Calculations on Ti3TaNb (110) in C2/m (film thickness 9.6 Å) with HISS yield an electronic density of states near the Fermi level (within about 0.2 eV) of 0.879 states/eV per atom. Calculations on Co2AgNi in P4/mmm with DFT-LDA yield an electronic density of states near the Fermi level (within about 0.2 eV) of 1.468 states/eV per atom, a spin polarization near EF of -78.90 % and a highest spin moment of any atom of 1.639 μ_B. Calculations on the (0001) surface of Ir in R-3m (13.3 Å film) with DFT (PBEsol) yield an electronic density of states near the Fermi level (within about 0.2 eV) of 1.214 states/eV per atom. Calculations on SrHfAu2 in P4/mmm with DFT (PBEsol) yield an electronic density of states near the Fermi level (within about 0.2 eV) of 0.766 states/eV per atom. With r²SCAN-L, we obtain for LaCaSi4 in P-3m1 (fixed SrCaSi4 cell) an electronic density of states near the Fermi level (within about 0.2 eV) of 0.353 states/eV per atom. Calculations on Pd4Ni5 (110) in I4/mmm (film thickness 11.0 Å) with DFT (PBEsol) yield an electronic density of states near the Fermi level (within about 0.2 eV) of 1.540 states/eV per atom, a spin polarization near EF of -76.83 % and a highest spin moment of any atom of 0.861 μ_B. Calculations on Au7Cu in Cmmm with DFT (PBEsol) yield an electronic density of states near the Fermi level (within about 0.2 eV) of 0.272 states/eV per atom. In experiments on Co4N (Pm-3m), the ordered moment is 1.43 μB (film, for Co, 300 K, XMCD). Calculations on gamma′-Co4N with DFT-LDA yield an electronic density of states near the Fermi level (within about 0.2 eV) of 1.443 states/eV per atom, a spin polarization near EF of -74.17 % and a highest spin moment of any atom of 1.846 μ_B. With r2SCAN meta-GGA, we obtain for Cr3Si-type V3Ge (+1.5% strain applied along the [110] axis) an electronic density of states near the Fermi level (within about 0.2 eV) of 1.373 states/eV per atom, an E(ε) − E(0) of 0.875 meV per atom and an axial stress under uniaxial loading (tensile positive) of 2.184 GPa. Calculations on MgPd4Ag4 in I4/mmm (-3% equibiaxial strain in (110)) with DFT (PBEsol) yield an electronic density of states near the Fermi level (within about 0.2 eV) of 0.387 states/eV per atom, an E(ε) − E(0) of 14.31 meV per atom and a ⟨σ∥⟩ (tension positive) of -5.325 GPa. With r2SCAN meta-GGA, we obtain for CuAg in P6/mmm an electronic density of states near the Fermi level (within about 0.2 eV) of 0.299 states/eV per atom. With WC, we obtain for Mg2Au4AgAl (11-20) in R-3m (film thickness 11.4 Å) an electronic density of states near the Fermi level (within about 0.2 eV) of 0.312 states/eV per atom. Calculations on Au2Ag3 in C2/m with vdW-DF-cx yield an electronic density of states near the Fermi level (within about 0.2 eV) of 0.256 states/eV per atom. With DFT (PBEsol), we obtain for TaCo2Al5 in I4/mmm (at a pressure of 6 GPa) an electronic density of states near the Fermi level (within about 0.2 eV) of 0.189 states/eV per atom. Calculations on Sr2CuAl in R3m with r2SCAN meta-GGA yield an electronic density of states near the Fermi level (within about 0.2 eV) of 0.884 states/eV per atom, a direction-averaged Drude plasma frequency of 3.372 eV, a Drude ħω_p (ab-plane component) of 3.692 eV, an unscreened plasma frequency along c of 2.619 eV, a (ρλ)_avg over directions of 20.45 10⁻¹⁶ Ω m² and an ab-plane ρ × λ of 18.53 10⁻¹⁶ Ω m². With r2SCAN meta-GGA, we obtain for Sc4PdCu2Ga in R-3m (+1% equibiaxial strain in (11-20)) an electronic density of states near the Fermi level (within about 0.2 eV) of 0.672 states/eV per atom, an E(ε) − E(0) of 1.743 meV per atom and a ⟨σ∥⟩ (tension positive) of 1.660 GPa. Calculations on NbW in Amm2 (-0.8% strain applied along the [001] axis) with DFT (PBEsol) yield an electronic density of states near the Fermi level (within about 0.2 eV) of 0.614 states/eV per atom, an E(ε) − E(0) of 0.799 meV per atom and an axial stress under uniaxial loading (tensile positive) of -1.783 GPa. Calculations on CaHfNi2 in P4/mmm with WC yield an electronic density of states near the Fermi level (within about 0.2 eV) of 0.637 states/eV per atom and a ⟨vF⟩ of 4.106 10⁵ m/s. Calculations on ordered Sn0.125Si0.375Ge0.5 in P3m1 (at a pressure of 1 GPa) with r2SCAN meta-GGA yield an electronic density of states near the Fermi level (within about 0.2 eV) of 0.076 states/eV per atom. Calculations on SrO4 in C2/c (+3.6% [100]/[010] shear strain) with DFT (PBEsol) yield an electronic density of states near the Fermi level (within about 0.2 eV) of 1.051 states/eV per atom, an E(ε) − E(0) of 0.881 meV per atom and a shear stress of 0.688 GPa. Calculations on Co3Ni in P6_3/mmc (at a pressure of 8 GPa) with DFT (PBEsol) yield an electronic density of states near the Fermi level (within about 0.2 eV) of 0.661 states/eV per atom, a spin polarization near EF of -51.98 %, a highest spin moment of any atom of 1.593 μ_B and a H − H(P-6m2) of -20.36 meV per atom. Calculations on W2Ru5Ni in Amm2 (-1% equibiaxial strain in (001)) with r2SCAN meta-GGA yield an electronic density of states near the Fermi level (within about 0.2 eV) of 0.616 states/eV per atom, an E(ε) − E(0) of 5.292 meV per atom and a ⟨σ∥⟩ (tension positive) of -6.341 GPa. With r2SCAN meta-GGA, we obtain for Fe3CoNi3 (11-20) in R3m (film thickness 3.7 Å) an electronic density of states near the Fermi level (within about 0.2 eV) of 0.706 states/eV per atom, a spin polarization near EF of -55.83 % and a highest spin moment of any atom of 3.203 μ_B. Calculations on WTi2C3 in Cm with HSE06 hybrid DFT yield an electronic density of states near the Fermi level (within about 0.2 eV) of 0.181 states/eV per atom.